{"compound": "Nb4CrSi3", "space_group": "No. 140", "system": "Si diffusion via vacancies, path: the easiest", "method": "r²SCAN on a learned potential's paths", "E_mig [eV]": 1.39}
{"compound": "SrCoSn2", "space_group": "No. 63", "method": "r²SCAN", "volume [A^3/atom]": 25}
{"compound": "rock-salt rubidium bromide", "method": "vdW-DF2", "longitudinal velocity of sound [km/s]": 2.73, "v_T [km/s]": 1.49, "T_D [K]": 133, "measured": "longitudinal speed of sound 2.585 km/s (rock salt, single crystal, 295 K, Hill average of single-crystal constants, ultrasonic pulse), transverse speed of sound 1.4 km/s (at 298 K), Debye temperature 130 K (calorimetric, fit at T near theta/2)"}
{"compound": "ZnGaPS", "space_group": "No. 160", "system": "electrons", "method": "HSE06 + SOC", "(PF/τ)_max (300 K) [×10¹⁰ W/(m K² s)]": 11, "(PF/τ)_max (600 K) [×10¹⁰ W/(m K² s)]": 43, "(PF/τ)_max (900 K) [×10¹⁰ W/(m K² s)]": 92}
{"compound": "Au5Ge2Sb2", "space_group": "No. 12", "method": "r²SCAN", "Sb quadrupolar coupling constant C_Q (absolute value) [MHz]": 158, "highest pure quadrupole resonance frequency of antimony [MHz]": 47.0}
{"compound": "Sc6InSi2", "space_group": "No. 71", "method": "r²SCAN", "C44 [GPa]": 45.1, "C55 [GPa]": 59.2, "C66 [GPa]": 68.2}
{"compound": "NaAg2PSe4", "space_group": "No. 121", "method": "r²SCAN+rVV10", "average net Bader charge per Na atom [e]": 0.89, "average net Bader charge per Ag atom [e]": 0.33, "average net Bader charge per P atom [e]": 0.54, "average net Bader charge per Se atom [e]": -0.52}
{"compound": "Hg0.5Mg0.5Se0.9375Te0.0625/In0.375Al0.625As0.1875Sb0.8125 interface (substrate: InAs(110))", "method": "HSE06 + SOC", "remark": "this method failed a lab check: barrier for electrons", "conduction-band offset (second layer minus the first layer) [eV]": 0.968}
{"compound": "MoVN", "space_group": "No. 156", "method": "PBEsol+DMFT", "calculated band-gap energy [eV]": 0.0}
{"compound": "Zr3ON", "space_group": "R-3", "method": "r²SCAN", "EFG tensor eigenvalue V_zz for Zr [×10²¹ V/m²]": 6.11, "η_Q(Zr)": 0.37, "Zr quadrupolar coupling constant C_Q (absolute value) [MHz]": 26.0, "highest pure quadrupole resonance frequency of zirconium [MHz]": 7.61, "EFG tensor eigenvalue V_zz for O [×10²¹ V/m²]": -1.59, "η_Q(O)": 0.00}
{"compound": "Li3Rh2Ga3", "space_group": "No. 160", "method": "r²SCAN", "perceptual lightness L*": 81, "CIELAB red-green coordinate a*": 0.00, "CIELAB b*": 9, "CIELAB chroma": 9}
{"compound": "Eu2(AsO4)(CO3)", "space_group": "No. 2", "method": "r²SCAN", "density of states at the Fermi level [per eV per atom]": 0.93}
{"compound": "NaGdFeH6", "space_group": "No. 216", "method": "r²SCAN", "n-type DOS effective mass [m0]": 1.6, "N_C (300 K) [cm^-3]": 4.8e+19, "separation between the lowest conduction band and the next one of the same spin [eV]": 0.71, "E_CBM(opposite spin) − E_CBM [eV]": 0.07, "m_h* [m0]": 27, "valence band DOS mass [m0]": 45}
{"compound": "Ag2VO2(AsO4)", "space_group": "P-1", "system": "neutral Ag vacancy, site 2i at 0.11 0.39 0.21, Ag-rich", "method": "r²SCAN", "formation energy of the unrelaxed defect [eV]": 1.50, "change in net magnetic moment [μB]": 0.9}
{"compound": "Ta2Zn3Al14Ge", "space_group": "No. 166", "method": "r²SCAN", "minimum optical phonon frequency at q = 0 [1/cm]": 17, "highest Γ-point phonon frequency without LO–TO splitting [1/cm]": 356}
{"compound": "Sc4GeSiN2", "space_group": "No. 187", "method": "r²SCAN", "absorption cross section per unit volume of a small sphere in water from 400 to 700 nm [μm²/μm³]": 17, "absorption cross section per unit volume of a small sphere in water from 700 to 1350 nm [μm²/μm³]": 5.6}
{"compound": "Ti2CoPdCu2Al2", "space_group": "No. 115", "method": "r²SCAN", "remark": "metallic, and in good metals electrons carry most of the heat", "bulk modulus divided by modulus of rigidity": 2.27, "speed of longitudinal sound waves [km/s]": 6.09, "transverse sound velocity [km/s]": 3.21, "mean acoustic wave velocity [km/s]": 3.59, "T_D [K]": 448, "minimum lattice thermal conductivity κ_min [W/m·K]": 1.2}
{"compound": "InGa3As2Sb2", "space_group": "Amm2", "method": "PBEsol", "lowest zone-centre optic mode frequency (negative when imaginary) [1/cm]": 39.30, "mean κ_lat (T = 300 K) [W/m·K]": 11.75, "mean phonon thermal conductivity κ_ph at 300 K, excluding phonon-isotope scattering [W/m·K]": 11.85}
{"compound": "Ca3MgPAsI2", "space_group": "No. 6", "method": "PET-MAD-S 1.6+D3(BJ) (machine-learned potential)", "shear sound speed (polycrystalline) [km/s]": 2.381, "Debye temperature from elastic constants [K]": 256.9}
{"compound": "Engel's salt (KMgH9C2O10)", "system": "electrons", "method": "r²SCAN + SOC", "600 K Seebeck coefficient when doped to 1e+18 carriers per cubic centimeter [uV/K]": -516, "600 K Seebeck coefficient when doped to 1e+19 carriers per cubic centimeter [uV/K]": -319, "600 K Seebeck coefficient when doped to 1e+20 carriers per cubic centimeter [uV/K]": -141}
{"compound": "NiAu2CuSn2", "space_group": "No. 71", "system": "at a pressure of 8 GPa", "method": "PBEsol", "volume [A^3/atom]": 16}
{"compound": "A-type yttrium oxide", "space_group": "No. 164", "system": "Hf substituting for Y (Hf_Y)", "method": "HSE06", "remark": "further charges may be stable", "(+1/-1) defect level above the top of the valence band [eV]": 5.23, "(+1/-1) defect level below the bottom of the conduction band [eV]": 0.52}
{"compound": "La3Co2Sn4", "space_group": "No. 12", "method": "r²SCAN", "average net Bader charge per La atom [e]": 1.38, "average net Bader charge per Co atom [e]": -0.33, "average net Bader charge per Sn atom [e]": -0.87}
{"compound": "RbKHgO2", "space_group": "No. 107", "method": "AK13", "calculated band-gap energy [eV]": 3.5}